## ErRuGe (Pnma, no. 62)
r²SCAN results
elastic stiffness C11: 211 GPa
elastic stiffness C12: 88.8 GPa
elastic stiffness C13: 90.6 GPa
elastic stiffness C22: 211 GPa
elastic stiffness C23: 135 GPa
elastic stiffness C33: 199 GPa

## Na<sub>2</sub>MnSnS<sub>4</sub> (C2, no. 5)
r2SCAN+rVV10 results
effective mass of electrons at an angle of 10° to the normal of the (100) plane: 0.47 m0
effective mass of electrons along the crystallographic b axis: 0.54 m0
m<sub>e</sub>* at 10° from c: 0.66 m0

## Ba<sub>2</sub>HfTe<sub>2</sub>S<sub>2</sub> (I4/mmm, no. 139)
r2SCAN+rVV10 results
ΔE<sub>f</sub>: -2.04 eV per atom

## Cu2HgTiS4 (I-42m)
PBE0 results
computed smallest valence-to-conduction band gap at the same k-point: 2.183 eV

## NaCaIn2S4 (Imma)
r²SCAN results
G-modulus: 29 GPa
modulus of elasticity in tension: 74 GPa

## RbSb<sub>2</sub>Se<sub>4</sub> (P-1, no. 2)
r2SCAN with spin–orbit coupling results
remark: The undoped crystal's own electrons and holes change the coefficient by 10 μV/K or more up to 10¹⁸ per cm³ at 900 K, and the second set's often at heavier doping and lower temperature too. Those values hang on the gap, and on giving electrons and holes the same relaxation time. r2SCAN usually makes a gap too narrow. HSE06 gives these bands a gap of 1.56 eV
S<sub>undoped</sub>(600 K) with DOS scattering: 56 μV/K

## VMnCoGa (P-43m, no. 215), (110) facet
r²SCAN results
r²SCAN adsorption energy of H: -1.06 eV
r²SCAN adsorption energy of O: -2.05 eV
r²SCAN adsorption energy difference ΔE_H* − ΔE_O*: 0.99 eV

## BaSi<sub>2</sub>O<sub>2</sub>N<sub>2</sub> (Pbcn, no. 60), Va<sub>Ba</sub> center, at the allowed chemical potentials that minimize its formation energy
r2SCAN with HSE06 band edges results
remark: further charges may be stable
formation energy at the VBM for charge state -1: 5.78 eV
formation energy at the VBM for charge state -2: 6.73 eV

## WN (tungsten mononitride) (Cm, no. 8), (100) facet, N termination above W
r²SCAN results
average surface energy: 2.57 J/m²
mean surface stress (f<sub>xx</sub> + f<sub>yy</sub>)/2 (tension positive): 2.3 N/m

## Sr<sub>3</sub>CaHf<sub>4</sub>O<sub>12</sub> (Pm, no. 6), p-type transport
r2SCAN with spin–orbit coupling results
highest power factor normalised by the relaxation time at 300 K: 19 ×10¹⁰ W/(m K² s)
highest power factor normalised by the relaxation time at 600 K: 31 ×10¹⁰ W/(m K² s)
highest power factor normalised by the relaxation time at 900 K: 35 ×10¹⁰ W/(m K² s)

## Zn<sub>2</sub>Sn<sub>2</sub>As<sub>3</sub>N (C2, no. 5), O<sub>As</sub> center, Wyckoff 2a, (x, y, z) = (0, 0.73, 0), μ<sub>i</sub> fixed by the compound's decomposition products
r2SCAN with HSE06 band edges results
formation energy at the VBM for charge state +1: 0.81 eV
formation energy at the VBM for charge state 0: 1.08 eV

## Co<sub>8</sub>Ga (I4/mmm, no. 139)
r²SCAN results
K<sub>0</sub>: 197 GPa

## Sn<sub>3</sub>TeS<sub>8</sub> (R-3m, no. 166), n-type conduction
HSE06 with spin–orbit coupling results
thermopower at 300 K for a doping level of 1e+18 cm⁻³: -446 μV/K
thermopower at 300 K for a doping level of 1e+19 cm⁻³: -253 μV/K
thermopower at 300 K for a doping level of 1e+20 cm⁻³: -91 μV/K
thermopower at 300 K for a doping level of 1e+21 cm⁻³: -23 μV/K

## Ta<sub>2</sub>W<sub>3</sub>Mo<sub>2</sub> (R-3m, no. 166)
HISS results
electronic DOS in a window of about ±0.2 eV centered on the Fermi energy: 0.279 states/eV per atom

## Mg(V<sub>0.625</sub>Al<sub>0.375</sub>)<sub>2</sub>O<sub>4</sub> (I4<sub>1</sub>/a, no. 88), chemically disordered alloy
r2SCAN+U results
average nearest-neighbor distance d(V–O): 2.02 angstrom
average nearest-neighbor distance d(Al–O): 1.93 angstrom

## Zn<sub>2</sub>TeSe (P-4m2, no. 115)
MVS results
harmonic mean of the directional hole effective masses: 0.354 m0

## Pd<sub>3</sub>S<sub>8</sub> (R-3, no. 148)
r²SCAN results
electron–phonon coupling constant λ: 0.45
share of the total EPC constant due to the three lowest-frequency phonon branches: 19 %
T<sub>c</sub>: 0.69 K
T<sub>c</sub> (anisotropic): 0.69 K
McMillan T<sub>c</sub>: 0.84 K
Allen–Dynes T<sub>c</sub>: 0.86 K

## PbVF7 (P-1)
r2SCAN+rVV10 results
computed minimum direct band gap: 2.24 eV
computed energy gap including spin-orbit interaction: 2.23 eV

## PbYCuS<sub>3</sub> (Pnma, no. 62)
r2SCAN shifted to the HSE06 gap with spin–orbit coupling results
computed optical absorption onset relative to E<sub>g</sub>: 0.25 eV
energy at which direct absorption first reaches 10 per micrometre: 2.59 eV
α<sub>dir</sub>(589 nm): 0.00 per μm
theoretical maximum power conversion efficiency of a 0.5 μm thick solar cell from direct absorption: 13.9 %

## ZrTiC<sub>2</sub> (R-3m, no. 166)
r²SCAN results
volume per atom: 11.6 Å³ per atom

## MgCo2O4 (Fd-3m), temperature: 300
Boltzmann equation in the hybrid HSE06 results
Tr(κ<sub>ph</sub>)/3 at 300 K at the HSE06 level: 73.2 W/m-K
lowest directional lattice thermal conductivity at 300 K from the Boltzmann transport equation with HSE06: 73.20 W/m-K
κ<sub>ph</sub> anisotropy ratio (max/min, 300 K, HSE06-BTE): 1.00
HSE06 mean relative line width of the phonon modes at 300 K from the Peierls-Boltzmann equation: 0.38 %
relative coherence contribution to the lattice thermal conductivity at 300 K (BTE, HSE06): 1.46 %

## Mg<sub>12</sub>Ga<sub>6</sub>Sn (R-3, no. 148)
r²SCAN results
mean interband ε″ (800–2500 nm): 91

## Li<sub>2</sub>CaAu<sub>3</sub> (P6<sub>3</sub>/mmc, no. 194), (11-20) facet
r²SCAN results
work function: 3.20 eV

## Ba4Fe2PtO10 (Cmce)
r2SCAN with spin–orbit coupling results
orbital magnetic moment of platinum with spins along the a axis: -0.006 μ_B
μ<sub>orb</sub> of Pt (spins ∥ c): 0.000 μ_B

## B-diniobium pentoxide
GGA-PBEsol results
volume per atom: 12.0 Å³ per atom
measured: volume 11.91 Å³/atom (diffraction)

## C<sub>20</sub>H<sub>28</sub>N<sub>8</sub>Na<sub>2</sub>NiO<sub>6</sub> (P-1, no. 2), (012) facet, N (out of NH) termination above H (out of 3 H), C (out of C<sub>2</sub>O), H (out of CNH), CN (out of C<sub>2</sub>NH<sub>2</sub>), H (out of CH), C (out of CH), CH<sub>2</sub> (out of C<sub>2</sub>NH<sub>2</sub>), OH, CN (out of CNH), CO (out of C<sub>2</sub>O), 2 H (out of 3 H), Na, H (out of NH) and C, from the bulk band edges
HSE results
surface ionization potential (IP): 6.12 eV

## BaAg2GeSe2S2 (C2)
r2SCAN and r2SCAN+rVV10 results
electronic part of the relative permittivity (ε<sub>el</sub>): 6.55
ε<sub>ionic</sub>: 5.88
optical index n: 2.56
Δn: 0.219
sub-bandgap reflectance: 0.192
α<sub>e</sub>: 30.8 Å³ per formula unit

## Ti<sub>4</sub>Bi<sub>2</sub>N (I4/mmm, no. 139)
r²SCAN results
crystal density: 8.00 g/cm³

## Ni2Rh6Pt (C2/m)
r²SCAN results
average Ni Bader charge: 0.29 e
average Rh Bader charge: -0.04 e
average Pt Bader charge: -0.36 e

## LaWN<sub>3</sub> (lanthanum tungsten nitride) (Amm2, no. 38)
r²SCAN results
density of electronic states at ε<sub>F</sub>: 0.065 per eV per atom

## Sc5Ge4 (Pnma), (100) surface, ending in 2 Sc over Ge
r²SCAN results
work function: 3.34 eV

## Hf<sub>2</sub>AgAu (P4mm, no. 99)
r²SCAN results
elastic stiffness C11: 190 GPa
elastic stiffness C12: 117 GPa
elastic stiffness C13: 115 GPa
elastic stiffness C33: 190 GPa
elastic stiffness C44: 81.4 GPa
elastic stiffness C66: 97.7 GPa